DFT results

1. NiAl in P213, No. 198: r²SCAN (remark: doubtful) shear modulus (Hill average) 92.47 GPa, Young's modulus (Hill average) 234.9 GPa, Poisson's ratio (Hill average) 0.270, longitudinal speed of sound in a polycrystal 7.034 km/s, transverse speed of sound in a polycrystal 3.949 km/s, elastic Debye temperature 571.5 K; vs lab value: NiAl (B2, Pm-3m): shear modulus = 71.5 GPa (298 K); NiAl (CsCl type (B2), Pm-3m): Poisson's ratio = 0.31; NiAl (Pm-3m): Young's modulus = 183.1 GPa (ultrasonic pulse-echo)
2. CsBiSeTe in R3m, No. 160: PBEsol shear modulus (Hill average) 16.43 GPa, Young's modulus (Hill average) 41.78 GPa, elastic constant C11 52.41 GPa, elastic constant C12 14.92 GPa, elastic constant C13 21.61 GPa
3. WNbRu4Co2 in Pmm2: SevenNet-0 (machine-learned potential) shear modulus (Hill average) 41.29 GPa, Young's modulus (Hill average) 117.2 GPa, Poisson's ratio (Hill average) 0.419, longitudinal speed of sound in a polycrystal 4.989 km/s, transverse speed of sound in a polycrystal 1.863 km/s, elastic Debye temperature 261.6 K
4. Rb2CaMgSb2 in P-4m2, No. 115: PET-OMat-S (machine-learned potential) shear modulus (Hill average) 11.38 GPa, Young's modulus (Hill average) 28.49 GPa, elastic constant C11 39.35 GPa, elastic constant C12 8.99 GPa, elastic constant C13 12.06 GPa, elastic constant C33 28.57 GPa
5. Cd2Hg3Zn3S8 in P3m1: PET-MAD-S 1.6 (machine-learned potential) shear modulus (Hill average) 18.59 GPa, Young's modulus (Hill average) 50.69 GPa, elastic constant C11 82.76 GPa, elastic constant C12 48.67 GPa, elastic constant C13 45.94 GPa, elastic constant C33 115.3 GPa
6. CaZnSbH in R-3m, No. 166: MACE-MPA-0 (machine-learned potential) shear modulus (Hill average) 30.56 GPa, Young's modulus (Hill average) 74.15 GPa, elastic constant C11 85.71 GPa, elastic constant C12 28.47 GPa, elastic constant C13 19.17 GPa, elastic constant C33 83.60 GPa
7. Sc4Sb2PTe in P4/mmm: PET-OMAD-S (machine-learned potential) shear modulus (Hill average) 45.04 GPa, Young's modulus (Hill average) 113.3 GPa, elastic constant C11 191.6 GPa, elastic constant C12 19.78 GPa, elastic constant C13 21.31 GPa, elastic constant C33 192.5 GPa
8. MgAgF4 in P21/c, No. 14: SevenNet-l3i5 (machine-learned potential) (remark: doubtful: the cell is unstable against strain in DFT) shear modulus (Hill average) 19.48 GPa, Young's modulus (Hill average) 52.90 GPa, Poisson's ratio (Hill average) 0.357, longitudinal speed of sound in a polycrystal 4.491 km/s, transverse speed of sound in a polycrystal 2.116 km/s, elastic Debye temperature 299.7 K
9. TiPt2Ga in P63/mmc, No. 194: SevenNet-l3i5 (machine-learned potential) shear modulus (Hill average) 29.29 GPa, Young's modulus (Hill average) 83.31 GPa, elastic constant C11 240.8 GPa, elastic constant C12 167.2 GPa, elastic constant C13 140.4 GPa, elastic constant C33 230.9 GPa
10. TlGeGaF6 in P3, No. 143: PBEsol shear modulus (Hill average) 9.30 GPa, Young's modulus (Hill average) 24.28 GPa, elastic constant C11 53.14 GPa, elastic constant C12 36.93 GPa, elastic constant C13 9.15 GPa
11. Ag3Cu5 in Cm, No. 8: EAM (force field) shear modulus (Hill average) 28.22 GPa, Young's modulus (Hill average) 78.16 GPa, Poisson's ratio (Hill average) 0.385, longitudinal speed of sound in a polycrystal 4.019 km/s, transverse speed of sound in a polycrystal 1.739 km/s, elastic Debye temperature 241.2 K
12. Ca3CdO4 in Pm-3m, No. 221: vdW-DF3-opt1 shear modulus (Hill average) 74.97 GPa, Young's modulus (Hill average) 186.9 GPa, highest zone-centre vibration of the computed cell 382.3 cm⁻¹, energy of mixing from CaO and CdO in the Fm-3m structure -14.35 meV/atom, Poisson's ratio (Hill average) 0.246, longitudinal speed of sound in a polycrystal 6.954 km/s
13. Sb2S3 in P21/m, No. 11: MACE-MPA-0 (machine-learned potential) shear modulus (Hill average) 10.95 GPa, Young's modulus (Hill average) 27.88 GPa, Poisson's ratio (Hill average) 0.273, longitudinal speed of sound in a polycrystal 3.012 km/s, transverse speed of sound in a polycrystal 1.684 km/s, elastic Debye temperature 181.2 K; vs lab value: Sb2S3 (phase not stated): Debye temperature = 310 K (80 K)
14. SrIn2P2 in R-3m, No. 166: PBEsol+D3(BJ) shear modulus (Hill average) 35.29 GPa, Young's modulus (Hill average) 88.57 GPa, elastic constant C11 118.3 GPa, elastic constant C12 28.63 GPa, elastic constant C13 35.12 GPa
15. Cs4CrS4 in I-42m, No. 121: MACE-MPA-0+D3(BJ) (machine-learned potential) shear modulus (Hill average) 6.68 GPa, Young's modulus (Hill average) 17.56 GPa, elastic constant C11 25.14 GPa, elastic constant C12 11.28 GPa, elastic constant C13 7.99 GPa, elastic constant C33 37.91 GPa
16. Ta2RuCu in Cmmm, No. 65: SevenNet-0 (machine-learned potential) (remark: doubtful: it relaxed to a cell whose proportions differ from the given one's by over 8%) shear modulus (Hill average) 28.14 GPa, Young's modulus (Hill average) 80.62 GPa, Poisson's ratio (Hill average) 0.432, longitudinal speed of sound in a polycrystal 4.132 km/s, transverse speed of sound in a polycrystal 1.425 km/s, elastic Debye temperature 192.3 K
17. NaAgS in Cmme, No. 67: PET-MAD-S 1.6+D3(BJ) (machine-learned potential) (remark: doubtful: it relaxed to a cell whose proportions differ from the given one's by over 8%) shear modulus (Hill average) 9.41 GPa, Young's modulus (Hill average) 25.74 GPa, Poisson's ratio (Hill average) 0.367, longitudinal speed of sound in a polycrystal 3.393 km/s, transverse speed of sound in a polycrystal 1.554 km/s, elastic Debye temperature 183.0 K
18. ScTaPd6 in Cmmm, No. 65: PET-OMat-S (machine-learned potential) shear modulus (Hill average) 85.99 GPa, Young's modulus (Hill average) 219.5 GPa, highest zone-centre vibration of the computed cell 218.2 cm⁻¹, energy relative to the P4/mmm order -4.037 meV/atom, Poisson's ratio (Hill average) 0.276, longitudinal speed of sound in a polycrystal 4.934 km/s
19. CsGeO6Br in P312, No. 149, constrained to the CsGeO6I lattice: PBEsol shear modulus (Hill average) 26.96 GPa, Young's modulus (Hill average) 67.29 GPa, elastic constant C11 138.6 GPa, elastic constant C12 48.55 GPa, elastic constant C13 8.95 GPa, elastic constant C33 52.53 GPa
20. CoFe8Pd3 in P2/m, No. 10: EAM (force field) shear modulus (Hill average) 47.74 GPa, Young's modulus (Hill average) 129.3 GPa, Poisson's ratio (Hill average) 0.354, longitudinal speed of sound in a polycrystal 4.828 km/s, transverse speed of sound in a polycrystal 2.296 km/s, elastic Debye temperature 330.4 K
21. RbGdSeS in P2/m, No. 10: SevenNet-l3i5+D3(BJ) (machine-learned potential) shear modulus (Hill average) 23.09 GPa, Young's modulus (Hill average) 58.10 GPa, Poisson's ratio (Hill average) 0.258, longitudinal speed of sound in a polycrystal 3.737 km/s, transverse speed of sound in a polycrystal 2.133 km/s, elastic Debye temperature 229.9 K
22. MgTa2S4 in Imm2, No. 44, P = 4 GPa: PBEsol shear modulus (Hill average) 37.44 GPa, Young's modulus (Hill average) 101.4 GPa, Poisson's ratio (Hill average) 0.354, longitudinal speed of sound in a polycrystal 4.846 km/s, transverse speed of sound in a polycrystal 2.302 km/s, elastic Debye temperature 298.3 K
23. Ru6In5Sn in Cmmm: PET-OMat-S (machine-learned potential) shear modulus (Hill average) 69.98 GPa, Young's modulus (Hill average) 183.0 GPa, Poisson's ratio (Hill average) 0.308, longitudinal speed of sound in a polycrystal 4.863 km/s, transverse speed of sound in a polycrystal 2.564 km/s, elastic Debye temperature 332.6 K
24. InGa2As2Sb in P1, No. 1: PBEsol (remark: doubtful: it relaxed to a cell whose proportions differ from the given one's by over 8%) shear modulus (Hill average) 31.88 GPa, Young's modulus (Hill average) 80.71 GPa, Poisson's ratio (Hill average) 0.266, longitudinal speed of sound in a polycrystal 4.253 km/s, transverse speed of sound in a polycrystal 2.401 km/s, elastic Debye temperature 267.3 K